{"compound": "Cs2Sc2ZrTe6", "space_group": "C2/m", "method": "r2SCAN+rVV10", "atomic volume [Å3/atom]": 37.4}
{"compound": "Pd5AgSi", "space_group": "P4/mmm", "method": "hybrid DFT (HSE06)", "atomic volume [Å3/atom]": 15.4}
{"compound": "monoclinic ScInAl2O6", "space_group": "Cm, No. 8", "method": "SevenNet-0 (machine-learned potential)", "atomic volume [Å3/atom]": 11.0}
{"compound": "tetragonal MgGe3O4", "space_group": "I4mm, No. 107", "method": "optB88-vdW", "atomic volume [Å3/atom]": 14.9}
{"compound": "rhombohedral Er2Mo4Mn3B6", "space_group": "R-3m, No. 166", "method": "DFT (r2SCAN)", "atomic volume [Å3/atom]": 12.7}
{"compound": "tetragonal LaPd5Al2", "space_group": "I4/mmm, No. 139", "method": "DFT (r2SCAN)", "atomic volume [Å3/atom]": 16.5}
{"compound": "rhombohedral HfTiNiW3", "space_group": "R3m, No. 160", "method": "MS1", "atomic volume [Å3/atom]": 16.3}
{"compound": "Ga2BiSb", "space_group": "P-4m2", "system": "1 + 1 superlattice", "method": "DFT-PBEsol", "atomic volume [Å3/atom]": 30.1}
{"compound": "monoclinic C18H18O5", "space_group": "C2, No. 5", "method": "r2SCAN+rVV10", "atomic volume [Å3/atom]": 8.8, "experiment": "volume = 9.27 Å³/atom (298 K, diffraction)"}
{"compound": "PtB", "space_group": "P63/mmc", "method": "HISS", "atomic volume [Å3/atom]": 10.8, "experiment": "volume = 9.91 Å³/atom (diffraction)"}
{"compound": "AuAl", "space_group": "Pnma", "method": "DFT (r2SCAN)", "atomic volume [Å3/atom]": 17.3}
{"compound": "monoclinic RhTeS", "space_group": "P21/c, No. 14", "method": "DFT (r2SCAN)", "atomic volume [Å3/atom]": 20.0}